Simulation summary

crystal, symmetry, case, functional, remark, result, experimental value
SrZnOS, "Cmc21, #36", -, r²SCAN shifted to the HSE06 gap, -, refractive index at long wavelengths 2.03; electronic permittivity 4.13; refractive index at 589 nm 2.10; birefringence at long wavelengths 0.126; birefringence at 589 nm 0.148; Abbe number 23, -
Y2Zn3Si, "Pmc21, #26", -, DFT-r2SCAN, -, "electrons per atom (filled shells, Y 4d) 2.5; band centre from the Fermi level (filled shells, Y 4d) -2.19 eV; electrons per atom (filled shells, Zn 3d) 9.9; band centre from the Fermi level (filled shells, Zn 3d) -7.45 eV; electrons per atom (filled shells, Si 3p) 3.6; band centre from the Fermi level (filled shells, Si 3p) -2.77 eV", -
RuPd2Pt2, "R-3m, #166", -, DFT-r2SCAN, -, colour CIELAB (L*) 90; colour CIELAB (a*) 1; colour CIELAB (b*) 2; colour CIELAB (C*) 3, -
Sr3Mn2N4, "Pnna, #52", -, DFT-r2SCAN, -, bulk modulus 88 GPa, -
zincblende CdTe, "F-43m, #216", Na–Na complex (Na_Cd–Na_Cd), DFT-HSE06, a lower state of Na_Cd–Na_Cd(0) may be missing, binding energy (positive if they attract) (Fermi level at the valence band's top) 0.90 eV; binding energy (positive if they attract) (between neutral defects) 0.90 eV, -
Hf2RhPd5, "Pbam, #55", -, DFT-r2SCAN, -, mean Bader charge (Hf) 1.82 e; mean Bader charge (Rh) -0.70 e; mean Bader charge (Pd) -0.59 e, -
MgZn2Fe3O8, "R-3m, #166", -, r²SCAN+U, -, volume 10.6 Å³ per atom, -
ScPdGe, "P-62m, #189", -, DFT-r2SCAN, -, percent change of axes for 1 percent of volume (a) 0.33; percent change of axes for 1 percent of volume (c) 0.35, -
Co3Ni(001), "Pmmn, #59", 12.8 Å thin film, r²SCAN+rVV10, -, net magnetic moment 1.55 μB per atom, -
RbFeU2S4, "Cmcm, #63", -, DFT-r2SCAN, -, nearest neighbours (Fe–S) 2.32 Å; nearest neighbours (U–S) 2.76 Å; nearest neighbours (Rb–S) 3.20 Å, -
Ni(IO3)2·2H2O, "Pbca, #61", -, r²SCAN+rVV10, -, net magnetic moment 0.00 μB per atom, -
Cs2NiPuO6, "C2/m, #12", -, r²SCAN+U, -, energy above hull 134 meV/atom; density 5.71 g/cm³; formation energy with spin-orbit coupling -1.981 eV/atom, -
CaAl4(101), "I4/mmm, #139", a half-occupied layer of Ca termination above Al, DFT-r2SCAN, -, surface energy 0.85 J/m², -
BaCdSn2F8, "P2/m, #10", -, r²SCAN+rVV10 shifted to the HSE06 gap, -, refractive index at long wavelengths 1.76; electronic permittivity 3.11; refractive index at 589 nm 1.81; birefringence at long wavelengths 0.178; birefringence at 589 nm 0.239; Abbe number 20, -
InGaTeO6, P-31c, at 300 K, DFT-r2SCAN, -, cubic forces at classical thermal displacements percent of harmonic 13; four phonon percent of heat carrying phonons scattering 3; tunnelling percent of conductivity 3, -
In3Al3P2Sb4, "P3m1, #156", -, GAM, -, lowest optical phonon at the zone centre (negative if imaginary) 29.09 cm⁻¹, -
TaTiNb4Si4, "P4/m, #83", "(001) biaxial strain, ε = +0.5%", DFT-PBEsol, without LO-TO splitting, highest zone-center phonon frequency 475 cm⁻¹, -
monoclinic Sr2CaWO6, -, -, DFT-PBEsol, -, volume 13.7 Å³ per atom, "volume = 13.84 Å³/atom (293 K, diffraction)"
Mn5Si3, "Cmmm, #65", -, DFT-r2SCAN, -, plasma frequency 1.85 eV; rms Fermi velocity 1.68 ×10⁵ m/s; resistivity times mean free path 25.9 ×10⁻¹⁶ Ω m²; lowest plasma frequency 1.71 eV; highest plasma frequency 1.96 eV; resistivity times mean free path along best axis 22.7 ×10⁻¹⁶ Ω m², -
K2LiVO4, C2/m, -, DFT-r2SCAN, -, energy above hull 0.0 meV/atom; cohesive energy 4.86 eV/atom; density 2.76 g/cm³, -
Bi2Ge3Se6, "R3m, #160", -, HSE06 + spin-orbit coupling, -, undoped conductivity over relaxation time (300 K) 31 ×10¹⁸ per Ω m s; undoped conductivity over relaxation time (600 K) 32 ×10¹⁸ per Ω m s; undoped conductivity over relaxation time (900 K) 32 ×10¹⁸ per Ω m s, -
ScMn2B6, Immm, on the lattice of YMn2B6, DFT-PBEsol, -, reflectance at 589 nm 51.40 %; refractive index at 589 nm 2.754; extinction coefficient at 589 nm 2.928; refractive index at 193 nm 1.625; extinction coefficient at 193 nm 2.121, -
CoNi6Cu, P4/mmm, -, DFT-r2SCAN, -, log moment slope with log volume 0.67; hydrostatic bulk modulus 210 GPa, -
amorphous NdTaO4 on GaN, -, -, r²SCAN with hybrid band edges, a learned potential made the glass; 4f levels left out, hole barrier 0.888 eV, -